{"formula": "PbF2", "sg": "Fm-3m", "case": "at 10 GPa", "xc": "GW (G0W0 from PBEsol)", "computed smallest direct gap [eV]": 6.575, "lab value": "PbF2 (Fm-3m) at ambient pressure: band gap = 5.84 eV (298 K, reflectance)"}